Calculated properties

MoWSe4 (space group R3m) was studied in HSE06+D3, where its energy of formation equals -0.67 eV per atom.
ZnCN2 (space group I-4m2) (temperature: 300) was studied in Boltzmann equation in r2SCAN, where its mean lattice thermal conductivity at 300 K by the Boltzmann equation in r2SCAN equals 10.23 W/(m K).
LuAsO4 (space group I4_1/amd) was studied in HSE06, where its computed band gap equals 6.03 eV.
Within PBE, beta-RuP4 is found to have a computed least direct gap of 1.26 eV. Experiment gives it a band gap of 0.64 eV (h, triclinic, powder, 400 to 550 K, thermal gap, twice the resistivity activation energy, resistivity vs temperature).
hcp Ca (space group P6_3/mmc) (started as hcp) was studied in PBE, where its resistivity times mean free path, ρλ (along c) equals 13.51 10⁻¹⁶ Ω m².
Within PET-OMAD-S (machine-learned potential), HfZrO4 (space group I4_1/a) is found to have a bulk modulus of 182 GPa.
Within PBE, Ag3Cs3Sb2 (space group R-3m) is found to have a density of 5.13 g/cm³, an energy above competing phases of -40 meV/atom and a cohesive energy of 2.25 eV/atom.
SbCl5 (space group P6_3/mmc) was studied in r2SCAN+D4, where its volume equals 31.4 Å³ per atom. Experiment gives it a volume of 32.43 Å³/atom (diffraction).
Within r2SCAN+rVV10, PdS2O7 (space group P2_1) is found to have an energy of formation of -1.13 eV per atom.
Within r2SCAN, from the optical spectrum, InSr2 (space group I4/mmm) is found to have a plasma energy of the free electrons of 4.03 eV.
ε-Ag3Sn (space group Pmmn) was studied in WC, where its density of states within about 0.2 eV of the Fermi level equals 0.262 states/eV per atom.
Within PBE, WPt (space group Pmma) (-3% biaxial strain in the (100) plane) is found to have a computed band gap of 0.00 eV.